First-principles data

Nb5Ba5O14 in #10 / r²SCAN / plasma frequency: 3.19 eV / rms Fermi velocity: 4.57 ×10⁵ m/s / resistivity times mean free path: 23.9 ×10⁻¹⁶ Ω m² / lowest plasma frequency: 1.52 eV / highest plasma frequency: 4.59 eV / resistivity times mean free path along best axis: 12.7 ×10⁻¹⁶ Ω m²
CaAgCu in P4/nmm / r²SCAN / volume: 21 Å³ per atom
VIn3Tl3Br8 in #166 / r2SCAN+U+rVV10 shifted to the HSE06 gap / refractive index at 589 nm (across c): 2.34 / refractive index at 589 nm (along c): 2.33
MoNa3N3 in #9 / r²SCAN / electrons per atom (filled shells, Mo 4d): 3.9 / band centre from the valence band top (filled shells, Mo 4d): -3.43 eV / electrons per atom (filled shells, N 2p): 4.2 / band centre from the valence band top (filled shells, N 2p): -1.88 eV
TaTlF6 in #148 / HSE / calculated least direct gap: 6.31 eV
Ba3Cu4Sb4 in C2/m / MACE-MPA-0 (machine-learned potential) / shear modulus (Hill average): 23.37 GPa / Young's modulus (Hill average): 59.39 GPa / Poisson's ratio (Hill average): 0.271 / longitudinal speed of sound in a polycrystal: 3.409 km/s / transverse speed of sound in a polycrystal: 1.912 km/s / elastic Debye temperature: 210.6 K
Nb8K3O21 in #193 / r²SCAN / volume: 14 Å³ per atom [expt.: volume = 13.67 Å³/atom (diffraction)]
RuCo3Ce2 in #166, (10-11) slab, slab: large / learned potential, on a structure that it relaxed and DFT didn't / adsorption energy of H2O by a learned potential, on a structure that it relaxed and DFT didn't: -0.82 eV / adsorption energy of NH3 by a learned potential, on a structure that it relaxed and DFT didn't: -0.84 eV / adsorption energy of H2O less that of NH3 by a learned potential, on a structure that it relaxed and DFT didn't: 0.019 eV